| Formula | Symmetry | System | Method | Remark | Result | measured |
|---|---|---|---|---|---|---|
| MgGe(BO3)2 | #148 | - | r2SCAN | - | maximum phonon frequency 1431 cm-1; ωLO,max at Γ 1431 cm-1; average phonon frequency 578 cm-1; first-moment Debye temperature 1109 K; width of the largest phonon bandgap 273 cm-1; energy of zero-point lattice vibrations 107.5 meV/atom | - |
| CuCd4Zn3Sn8Sb16 | I-4 | - | r2SCAN+rVV10 | - | ρ_calc 5.78 g cm⁻³; signed distance to the hull of all other phases (positive above) 16 meV/atom; cohesive energy Ec 2.76 eV atom⁻¹; N(EF) 0.17 per eV per atom | - |
| PtGeS3 | C2/m | - | r2SCAN+rVV10 | without LO-TO splitting | highest phonon wavenumber at q = 0 (without LO–TO splitting) 430 cm-1 | - |
| Mg3Rh3Ge | R-3m | neutral Mg vacancy, 28-atom cell, from the pure elements | r2SCAN+D3(BJ)-ATM | doubtful: it includes the strain energy of another functional's geometry | defect formation energy 2.63 eV | - |
| YTiGa | P4/nmm | - | r2SCAN | - | width of the energy range where the principal components of Re ε differ in sign 0.00 eV; average interband ε₂ between 800 and 2500 nm 23 | - |
| Mn(CO3)(SO4) | #11 | - | r2SCAN+U+rVV10 | - | main component Vzz of the EFG tensor at S 1.10 ×10²¹ V/m²; ηQ(S) 0.49; magnitude of e²qQ/h at the S site 1.84 MHz; highest nuclear quadrupole resonance frequency of sulfur 0.955 MHz | - |
| Mg3(BO3)2 | #58 | chlorine-on-oxygen substitution (Cl_O), 8h site at (0.2, 0.7, 0.36), under the most favorable growth conditions for the defect | r2SCAN with HSE06 band edges | - | energy of formation for net charge +1 with the electron chemical potential at the VBM -1.16 eV; energy of formation for net charge 0 with the electron chemical potential at the VBM 4.18 eV; energy of formation for net charge -1 with the electron chemical potential at the VBM 8.97 eV | - |
| C6H5BrN2O | P21/c | - | r2SCAN+rVV10 | - | energy offset between the first and second valence bands 0.04 eV | - |
| CaYPt2Ga4 | #38 | - | r2SCAN | - | elastic stiffness C44 36.6 GPa; elastic stiffness C55 53.6 GPa; elastic stiffness C66 77.9 GPa | - |
| Ag2PbP2O7 | P-1 | - | r2SCAN | - | electron effective mass at 9° from the a axis 0.78 m₀; electron effective mass at 9° from the normal to the ac plane 1.1 m₀; conduction-band effective mass at 4° from the c axis 4.7 m₀ | - |
| K5AuAs2 | #166 | - | PBEsol | - | mean atomic volume 31.3 Å³/atom | K5AuAs2 (P63/mmc): volume = 34.15 Å³/atom (diffraction) |
| SrMg2V2O8 | #110 | neutral oxygen vacancy (Vac_O), oxygen chemical potential at its upper limit | r2SCAN | - | defect formation energy 5.30 eV | - |
| CuAuIn2Te4 | #121 | - | r2SCAN+rVV10 | - | F_vib including zero-point energy at 50 K 18 meV/atom; F_vib including zero-point energy at 100 K 10 meV/atom; F_vib including zero-point energy at 200 K -22 meV/atom; F_vib including zero-point energy at 298 K -64 meV/atom; F_vib including zero-point energy at 600 K -239 meV/atom; F_vib including zero-point energy at 1000 K -532 meV/atom | - |
| GaSeI | #29 | - | r2SCAN+rVV10 shifted to the HSE06 gap | - | n(0) 2.35; optical permittivity ε_opt 5.51; n at 589 nm 2.50; static electronic birefringence 0.094; 589 nm birefringence 0.107; Abbe number Vd 10 | - |
| CdIn2Se4 | #121 | p-type transport | HSE06+SOC | - | maximum PF/τ at 300 K with a Seebeck coefficient of at least 100 μV/K in magnitude 7.7 ×10¹⁰ W/(m K² s); maximum PF/τ at 600 K with a Seebeck coefficient of at least 100 μV/K in magnitude 26 ×10¹⁰ W/(m K² s) | - |
| CaSc2O4 | Cmcm | - | r2SCAN | - | linear strain along a (%) per 1% increase in volume 0.32; per cent change in b-axis length for a unit-cell volume change of 1 per cent 0.30; percent c-axis strain at 1% volumetric strain 0.38 | - |
| Zr0.25Y0.75B2 | #191 | randomly substituted solid solution | r2SCAN | - | mixing energy 18.4 meV/atom; solid-solution interaction parameter W 0.294 eV per shared site; ρ_calc 5.28 g cm⁻³; deviation from Vegard's law, (V − V_Vegard)/V_Vegard -0.2 % | - |
| KFeGaF6 | C2/c | - | r2SCAN+U | - | average spin moment ms per Fe site including the moments it induces 4 μB | - |
| VPd5 | #65 | (100) surface, t_film = 5.8 Å | LDA | doubtful | DOS spin polarization near EF 52.98 % | - |
| YRh4Al8 | #139 | - | r2SCAN | - | plasma energy ħω_p 3.87 eV; root-mean-square Fermi velocity 4.52 ×10⁵ m/s; bulk resistivity × electron mean free path 17.0 ×10⁻¹⁶ Ω m²; ħω_p,min 3.56 eV; largest principal plasma frequency 4.02 eV; resistivity–mean free path product along the best axis 15.9 ×10⁻¹⁶ Ω m² | - |
| ordered Hf0.5Zr0.5O2 | #7 | fluorine–tantalum complex (F_O–Ta_Hf), compositionally ordered alloy | HSE06 | - | defect magnetic moment μ in the q = +2 state 0 μB; defect magnetic moment μ in the q = +1 state 1 μB; defect magnetic moment μ in the q = -2 state 0 μB | - |
| ScIrAl5 | #123 | - | r2SCAN | - | Sc 3d orbital occupancy per atom 2.2; occupied Sc 3d band center relative to the Fermi level -2.22 eV; Ir 5d orbital occupancy per atom 8.2; occupied Ir 5d band center relative to the Fermi level -3.85 eV; Al 3p orbital occupancy per atom 2.1; occupied Al 3p band center relative to the Fermi level -3.82 eV | - |
| TaSi | Cmcm | - | HSE06 | doubtful | mean carrier speed at the Fermi energy 6.881 10⁵ m/s | - |
| ordered BeGeP1.5Sb0.5 | #5 | - | SCAN+rVV10 | - | enthalpy of formation -0.20 eV atom⁻¹ | - |